1. ordered Ge0.5Si0.5O2 (space group Cmmm, orthorhombic), under 6 GPa pressure: GLLB-SC calculated smallest direct gap 5.838 eV
2. C2I4O2Pt2 (space group C2/c, monoclinic), biaxial ε_∥ = +1.6%, (010) plane: DFT-LDA calculated smallest direct gap 1.555 eV
3. cubic inverse perovskite Sr3SiO: B3PW91 calculated smallest direct gap 0.738 eV; vs lab value: Sr3SiO (Pnma): band gap = 0.84 eV (powder, diffuse reflectance)
4. (10-10)-oriented rhombohedral barium bismuthate surface, t_film = 3.6 Å: r2SCAN+SOC calculated smallest direct gap 1.565 eV
5. Mg5Zn2O7 (space group I4/mmm, tetragonal), under 2.5 GPa pressure: HSE06 hybrid DFT calculated smallest direct gap 5.409 eV
6. C5H8NO3PS (space group P21/c, monoclinic), under 1.5 GPa pressure: DD-r2SCANH calculated smallest direct gap 5.327 eV
7. Ag2In2TeSe3 (space group C2): B1WC calculated smallest direct gap 0.820 eV
8. C6H2F4O2 (space group P21/c, monoclinic): HSE06+D3 calculated smallest direct gap 4.329 eV
9. Cs2PtI6 (cesium platinum iodide) (space group Fm-3m, cubic), biaxial ε_∥ = +1.5%, (111) plane: HSE06@PBE calculated smallest direct gap 1.361 eV; vs lab value: unstrained Cs2PtI6 (Fm-3m): optical gap = 1.3 eV (powder, UV-vis-NIR with integrating sphere)
10. Cs2SeCl4Br2 (space group I4/mmm, tetragonal), biaxial ε_∥ = +1.5%, (001) plane: GLLB-SC calculated smallest direct gap 3.874 eV
11. luzonite Cu3AsS4, uniaxially strained by +3% along [100]: HSE06 hybrid DFT (remark: doubtful) calculated smallest direct gap 1.197 eV; vs lab value: unstrained Cu3AsS4 (I-42m): band gap = 1.2 eV
12. Mg2Zn3S4Se (space group Imm2, orthorhombic): HISS calculated smallest direct gap 3.827 eV
13. Cd2Mg2S3Se (space group Pmm2, orthorhombic), under 1 GPa pressure: sX-LDA calculated smallest direct gap 2.383 eV
14. MoW3S7Te (space group P3m1, trigonal): HSE06+D3(BJ) calculated smallest direct gap 1.539 eV
15. Pb2Sn6Se7S (space group Cm, monoclinic): r2SCANh calculated smallest direct gap 1.309 eV
16. LiHg2BSe4 (space group I-4, tetragonal), under biaxial strain of +3% in the (001) plane, other dimensions fixed: HSE06 hybrid DFT calculated smallest direct gap 1.380 eV, energy relative to the unstrained cell 14.00 meV/atom, mean in-plane stress, positive in tension 3.040 GPa
17. Ba2SeH2 (space group I4/mmm, tetragonal), biaxial ε_∥ = +0.5%, (100) plane: TASK calculated smallest direct gap 3.493 eV
18. Sr4CdS5 (space group I4/mmm, tetragonal): GW (G0W0 from PBEsol) calculated smallest direct gap 2.811 eV
19. RbLiCd3O4 (space group Cm), -0.5% uniaxial strain along [010]: HSE06 hybrid DFT calculated smallest direct gap 2.093 eV, energy relative to the unstrained cell 0.084 meV/atom, uniaxial stress, positive in tension -0.385 GPa
20. La2ZnPtO6 (space group R-3, rhombohedral): r2SCAN meta-GGA calculated smallest direct gap 2.142 eV
21. CsIBr2 (cesium dibromoiodide) (space group R-3m, rhombohedral), (11-20) face, t_film = 16.1 Å: r2SCAN meta-GGA calculated smallest direct gap 2.212 eV
22. RbBaSrO6Cl (space group R3m, rhombohedral): evGW0@r2SCAN calculated smallest direct gap 3.725 eV
23. Cu2SiSeTe2 (space group Cmc21, orthorhombic): HISS calculated smallest direct gap 1.499 eV
24. Pb4GeTe5 (space group Immm): OFR2 calculated smallest direct gap 0.671 eV